formula, symmetry, case, theory, remark, result, observed
monoclinic cadmium metasilicate, -, under uniaxial strain of +1% in the [010] direction, HSE06, -, CBM effective mass 0.39 m0, -
lithium barium plutonium oxide Li₂Ba₂PuO₆, No. 166, -, r2SCAN, -, E_above_hull 29 meV/atom; cohesive energy E_c 5.23 eV atom⁻¹; ρ_calc 6.48 g/cm3; SOC-corrected formation energy -2.763 eV atom⁻¹, -
potassium lead antimonide KPbSb, No. 186, -, r²SCAN+rVV10, -, avg. Bader charge (K) 0.76 e; avg. Bader charge (Pb) -0.01 e; avg. Bader charge (Sb) -0.74 e, -
Fe₂RhIr intermetallic, No. 123, -, r2SCAN, -, "absorption cross section per particle volume (C_abs/V) for a small sphere immersed in water, 400 to 700 nm 7.2 μm²/μm³; absorption cross section per particle volume (C_abs/V) for a small sphere immersed in water, 700 to 1350 nm 2.5 μm²/μm³", -
Li5YS4, Immm, -, r²SCAN shifted to the HSE06 gap, -, "direct absorption edge (α = 1 μm⁻¹) 3.50 eV; theoretical onset–gap separation (E_onset − E_gap) 0.10 eV; direct absorption edge (α = 10 μm⁻¹) 4.29 eV; direct optical absorption coefficient α at λ = 589 nm 0.00 per μm; ideal solar cell efficiency η (thickness L = 0.5 μm, direct absorption) 1.2 %", -
Sr₃PdBi₂ intermetallic, No. 62, -, r2SCAN, -, bulk modulus 36 GPa, -
ThPdIn, P-62m, -, r2SCAN, -, heat of formation -0.81 eV atom⁻¹, -
Sc₇In intermetallic, No. 225, -, r2SCAN, "metallic, and in good metals electrons carry most of the heat", Pugh ratio (K/G) 1.70; P-wave velocity V_P 5.30 km/s; transverse sound velocity 3.05 km/s; Debye velocity 3.38 km/s; Debye temperature θ_D 348 K; theoretical minimum κ_L 0.76 W/(m K), -
CdSbO₂F, No. 11, -, r²SCAN+D3(BJ), -, heat of formation -1.73 eV atom⁻¹, -
Cu₂CdGeSe₄ (copper cadmium germanium selenide), No. 31, -, r2SCAN, -, square root of the per-axis mean-square displacement (MSD) of Cu at 0 K 0.054 angstrom; square root of the per-axis mean-square displacement (MSD) of Cd at 0 K 0.047 angstrom; square root of the per-axis mean-square displacement (MSD) of Ge at 0 K 0.042 angstrom; square root of the per-axis mean-square displacement (MSD) of Se at 0 K 0.043 angstrom, -
La4CoSb2, I4/mmm, -, r²SCAN+rVV10, -, mean La Bader volume 25.2 Å³; mean Co Bader volume 19.2 Å³; mean Sb Bader volume 47.4 Å³, -
film of cubic niobium nitride (100) on delafossite PtCoO₂(11-20), -, -, r²SCAN+rVV10, -, ideal work of separation (W_sep) 2.64 J m-2; minimum interfacial distance 1.98 angstrom; work function of NbN minus that of PtCoO₂ -1.82 eV, -
magnesium gallium aluminum sulfide MgGaAlS₄, No. 82, -, HSE06, -, theoretical energy band gap 4.30 eV, -
Hf₂NbPd intermetallic, No. 123, -, r2SCAN, -, imaginary dielectric function ε_2 (interband only) at 3 eV 11; imaginary dielectric function ε_2 (interband only) at 5 eV 12, -
alpha-bismuth tetratitanate, -, -, r2SCAN, -, CBM effective mass 1.60 m0, -
alpha-Bi₂O₂(SeO₃), -, -, PBE, -, mean atomic volume 17.0 A^3/atom, "volume 15.91 Å³/atom (293 K, diffraction)"
YMgRh₄ intermetallic, No. 216, -, r2SCAN, -, density of states at the Fermi level 0.64 per eV per atom, -
Mo2AlNi, Cmmm, -, LDA, -, mean atomic volume 13.6 A^3/atom, -
WSi2N4 on WSTe, -, -, r²SCAN+rVV10, -, interfacial binding energy (E_b) 19.7 meV/Å²; interlayer separation 3.60 angstrom; interface dipole barrier -0.131 eV, -
ZrSn₃S₄Te₄, No. 5, -, HSE06, -, theoretical energy band gap 0.00 eV, -
KLiTlBi, R3m, -, r2SCAN, -, G_VRH 8.27 GPa; aggregate Young's modulus Y (VRH) 21.28 GPa; C11 35.91 GPa; C12 13.60 GPa; C13 10.44 GPa, -
SrCo4In2Ge4, I-42m, -, r2SCAN, -, bulk modulus 120 GPa, -
strontium aluminum sulfide Sr₂Al₂S₅, No. 92, (001) surface plane, r2SCAN, perhaps lowered by a distortion, surface energy 0.54 J m-2, -
ScRhPtSn intermetallic, No. 119, +4.5% equibiaxial strain in (110), r2SCAN, -, theoretical energy band gap 0.00 eV, -